First-principles data

[HSE06] CoNiGe2Si2 in R-3m: theoretical bandgap energy = 0.00 eV
[HSE06] thallium manganese rhodium selenide TlMnRhSe₃ in Cmcm: theoretical bandgap energy = 0.51 eV
[HSE06] C₁₂H₁₅ClFN in P2₁: theoretical bandgap energy = 5.12 eV
[r2SCAN] silver aluminum chromium sulfide AgAlCr₄S₈ in F4̄3m: theoretical bandgap energy = 1.64 eV
[PBEsol] magnesium lanthanum yttrium nitride MgLa₂YN in P4/mmm: theoretical bandgap energy = 0.00 eV
[r2SCAN+D3(BJ)-ATM+SOC] Ba₃Sr₃Ir₃Al₂Ga in Cm: theoretical bandgap energy = 0.00 eV
[HSE06] lead zinc tin telluride Pb₂ZnSnTe₄ in P4/mmm, at 1.5 GPa: theoretical bandgap energy = 0.00 eV
[HSE06] barium metatantalate in Fm3̄m: theoretical bandgap energy = 3.68 eV [experimental value: BaTa2O6 (orthorhombic): band gap = 4.1 eV]
[HSE06] La₃Ag₂NiGa₂Sn in Cm: theoretical bandgap energy = 0.00 eV
[DD-r2SCANH] BaSr₃Cl₄I₄ in I4mm, on the lattice of BaSr3Cl4Br4: theoretical bandgap energy = 4.61 eV
[r2SCAN] intermetallic Au₂ZnGa in C2/c: theoretical bandgap energy = 0.00 eV
[r2SCAN] MgCd₄SSe₄ in R3m, on the lattice of MgZn4SSe4: theoretical bandgap energy = 1.72 eV
[r2SCAN] barium zinc germanide BaZn₄Ge₃ in P4/mmm: theoretical bandgap energy = 0.00 eV
[r2SCAN] zirconium niobium carbide Zr₃NbC₄ in Cmmm: theoretical bandgap energy = 0.00 eV
[HSE06] barium hafnium oxide BaHf₂O₅ in C2/m: theoretical bandgap energy = 5.11 eV
[r2SCAN+U] barium zinc tungsten fluoride BaZnWF₇ in P2₁/c: theoretical bandgap energy = 3.42 eV
[r2SCAN+D3(BJ)] Al₂B₃As₃Sb₂ in Imm2, (010) facet, 3.7 Å film: theoretical bandgap energy = 0.00 eV
[r2SCAN+rVV10] Tl4ICl3 in Cmmm: theoretical bandgap energy = 2.12 eV
[LDA+SOC] strontium ruthenium phosphide SrRuP in P4/nmm: theoretical bandgap energy = 0.00 eV
[HSE06] gamma′-GaSe in R-3m: theoretical bandgap energy = 1.70 eV [experimental value: GaSe (phase not stated): band gap = 2.05 eV (298 K)]
[HSE06] Ba2EuUO6 in P21/c: theoretical bandgap energy = 1.56 eV
[r2SCAN+rVV10] thallium bismuth sulfide Tl₄Bi₂S₅ in Pnma: theoretical bandgap energy = 1.10 eV
[HSE06] sodium lanthanum iridium oxide Na₂LaIrO₆ in P2₁/c: theoretical bandgap energy = 1.16 eV
[HSE06] yttrium magnesium scandium selenide YMgScSe₄ in Imma: theoretical bandgap energy = 2.07 eV
[DD-RSH-CAM with spin-orbit coupling] BeAl₂SiAs₄ in I4̄: theoretical bandgap energy = 1.79 eV
[HSE06] ordered In₀.₇₅Ga₀.₂₅P in P4̄3m: theoretical bandgap energy = 1.60 eV [experimental value: In0.75Ga0.25P (P63mc): band gap = 1.6 eV (nanostructure, 10 K, photoluminescence assigned to band-to-band emission)]
[HSE06] neodymium tantalum oxide NdTa₃O₉ in P2₁/m (remark: 4f levels left out): theoretical bandgap energy = 4.86 eV
[r2SCAN] lithium holmium zirconium sulfide LiHoZrS₄ in Imma (remark: 4f levels left out): theoretical bandgap energy = 1.48 eV
[r2SCAN] antimony tetroxide in Pnna: theoretical bandgap energy = 2.63 eV [experimental value: SbO2 (Pna21): band gap = 3.26 eV (powder, UV-vis absorption at room temperature)]
[HSE06] calcium lanthanum iridium germanide CaLaIrGe₂ in C2/m: theoretical bandgap energy = 0.00 eV
[r2SCAN+U] Cu₄O(AsO₄)₂ in P1̄: theoretical bandgap energy = 2.15 eV
[HSE06] sodium cerium plutonium telluride Na₂CePuTe₄ in P2/m: theoretical bandgap energy = 1.76 eV